Calculated properties

Mg5Zn3In3 in P1; r2SCAN; Zn 3d PDOS per atom integrated over occupied states 10; occupied Zn 3d band center relative to the Fermi level -7.62 eV; In 5s PDOS per atom integrated over occupied states 1.6; occupied In 5s band center relative to the Fermi level -5.46 eV; In 5p PDOS per atom integrated over occupied states 3.1; occupied In 5p band center relative to the Fermi level -2.94 eV
alpha-gallium(III) fluoride, native F interstitial (F(i)), at the allowed chemical potentials that minimize its formation energy; r2SCAN with HSE06 band edges; defect formation energy of the +1 charge state for EF at the valence band edge 0.86 eV; defect formation energy of the 0 charge state for EF at the valence band edge 2.66 eV; defect formation energy of the -1 charge state for EF at the valence band edge 6.50 eV
CuAu-ordered copper indium ditelluride; rev-vdW-DF2 (remark: doubtful: it includes the strain energy of another functional's geometry); formation energy from the elements -0.19 eV per atom; vs expt.: CuInTe2 (I-42d): formation enthalpy -107.1 kJ/mol
Sc2ZnO in R3m, constrained to the MgSc2O lattice; PBEsol; lowest Γ-point phonon frequency excluding acoustic modes (imaginary reported as negative) 76.77 cm-1
Pb3SnSTeSe2 in Pmm2, +1% [100] uniaxial strain; r2SCAN; lowest Γ-point phonon frequency excluding acoustic modes (imaginary reported as negative) -44.79 cm-1
Li4Ru6Ga2Al5 in I4/mmm; r2SCAN+rVV10; formation energy from the elements -0.49 eV per atom
KSeF5 in Pnma; r2SCAN; b-axis hole effective mass 11 m0; mh* along c 15 m0; hole effective mass along the a axis 27 m0
Sn2AgSbTe4 in P2/m; r2SCAN+rVV10; 400–700 nm absorption cross section per volume of a sphere in water in the small-particle limit 11 μm²/μm³; 700–1350 nm absorption cross section per volume of a sphere in water in the small-particle limit 2.9 μm²/μm³
Sn2CdBaF8 in P2/m; r2SCAN+rVV10 shifted to the HSE06 gap; energy at which direct absorption first reaches 1 per micrometre 4.19 eV; theoretical offset of the absorption onset above the band gap 0.34 eV; energy at which direct absorption first reaches 10 per micrometre 4.23 eV; optical absorption coefficient for vertical transitions at a wavelength of 589 nm 0.00 per μm; photovoltaic efficiency limit of a 0.5 μm film from direct optical transitions 0.0 %
In3SbS6 in P21/m, electrons; HSE06 + SOC; (S²σ/τ)_max at room temperature 11 ×10¹⁰ W/(m K² s); (S²σ/τ)_max at T = 600 K 22 ×10¹⁰ W/(m K² s); (S²σ/τ)_max at T = 900 K 36 ×10¹⁰ W/(m K² s)
Ga3InN4 in Cm, free carriers (electrons); HSE06 + SOC; (S²σ/τ)_max at room temperature 1.7 ×10¹⁰ W/(m K² s); (S²σ/τ)_max at T = 600 K 4.6 ×10¹⁰ W/(m K² s); (S²σ/τ)_max at T = 900 K 8.2 ×10¹⁰ W/(m K² s)
nickel cobalt sulphide in Fd-3m; r2SCAN (remark: without LO-TO splitting); highest optical phonon frequency at Γ 415 cm-1; vs expt.: NiCo2S4 (Fd-3m): highest zone-centre phonon 373 cm⁻¹ (nanostructure, Raman in argon)
NiZrSi in Pnma; r2SCAN; rigidity modulus 108 GPa; E 267 GPa
BaSr2Zn2Ga2 in R-3m; r2SCAN+rVV10; N(EF) 0.65 per eV per atom
NaScTe2 in R-3m, (10-14) surface; r2SCAN; surface ionization energy 4.94 eV
GaAl2C in P63/mmc, (10-10) surface, 5.3 Å film; PBEsol; E_surf 1.39 J m⁻²
Rh2CoMn in P4/mmm; r2SCAN + SOC; m_orb(Co) for M ∥ c 0.073 μ_B; orbital moment per Co atom (M ∥ a) 0.079 μ_B
Fe10OF19 in Amm2; HSE06; magnitude of the largest Fe magnetic moment within atomic spheres 3.89 μ_B; magnitude of the largest O magnetic moment within atomic spheres 0.13 μ_B
WCa3N3 in Cmcm; r2SCAN; Js 0.050 T; degree of spin polarisation at the Fermi energy 23 %
yttrium oxysulphate in I-42m; r2SCAN shifted to the HSE06 gap; energy at which direct absorption first reaches 1 per micrometre 7.22 eV; theoretical offset of the absorption onset above the band gap 0.18 eV; energy at which direct absorption first reaches 10 per micrometre 7.39 eV; optical absorption coefficient for vertical transitions at a wavelength of 589 nm 0.00 per μm; photovoltaic efficiency limit of a 0.5 μm film from direct optical transitions 0.0 %
HfS2 in Fd-3m, Nb on Hf's site; r2SCAN with HSE06 band edges; (+1/0) charge transition level above the VBM 1.08 eV; (+1/0) charge transition level below the CBM 0.35 eV
strontium zinc oxysulfide in Cmcm; HSE06; theoretical smallest valence-to-conduction band separation at the same k-point 3.56 eV; theoretical electronic band gap Eg with SOC included 3.56 eV; mass density 4.72 g/cm³; ΔE vs. competing phases 54 meV atom⁻¹
CuCNH2S2 in P2_12_12_1; r2SCAN; stiffness coefficient c44 12.5 GPa; stiffness coefficient c55 18.8 GPa; stiffness coefficient c66 22.2 GPa
V2CoIrSi2 in P-4m2, on the lattice of Nb2CoIrSi2; PBEsol (remark: doubtful: the gap is so narrow that the bands may be inverted); direction-averaged hole mass mh (harmonic mean) 0.559 m0
La4As3 in I4/mmm; r2SCAN+rVV10; formation energy from the elements -1.55 eV per atom
Co3Rh(0001) in P6_3/mmc, 8.1 Å thick film; HSE03 (remark: doubtful: the cells may be in different spin or electronic states, so their differences needn't come from the stated change); electron work function 4.54 eV
RbReO2F4 in P-421m; r2SCAN+rVV10; energy above the convex hull 14 meV atom⁻¹; crystal binding energy relative to isolated atoms 4.70 eV per atom; mass density 4.10 g/cm³; DFT+SOC formation energy -2.427 eV per atom
Ga3InPSb3(010) in P1, 10.7 Å thick film; HSE06; surface ionization energy 5.01 eV
MoW14Ta in Cmmm; r2SCAN; DOS(EF) (with SOC) 0.34 per eV per atom
ZnLaF5 in C2/c; r2SCAN; stiffness coefficient c46 -10.5 GPa
Cu3NbMg2 in P4/mmm; AM05; volume per atom 14.8 Å3/atom
GaCa2GeN in P2_1/m, p-type carriers; r2SCAN + SOC (remark: The undoped crystal's own electrons and holes change the coefficient by 10 μV/K or more up to 10¹⁹ per cm³ at 300 K, up to 10¹⁹ at 600 K and up to 10²⁰ at 900 K, and the second set's often at heavier doping and lower temperature too. Those values hang on the gap, and on giving electrons and holes the same relaxation time. r2SCAN usually makes a gap too narrow. HSE06 gives these bands a gap of 0.42 eV); (S²σ/τ)_max at room temperature 6.1 ×10¹⁰ W/(m K² s); (S²σ/τ)_max at T = 600 K 20 ×10¹⁰ W/(m K² s); (S²σ/τ)_max at T = 900 K 35 ×10¹⁰ W/(m K² s)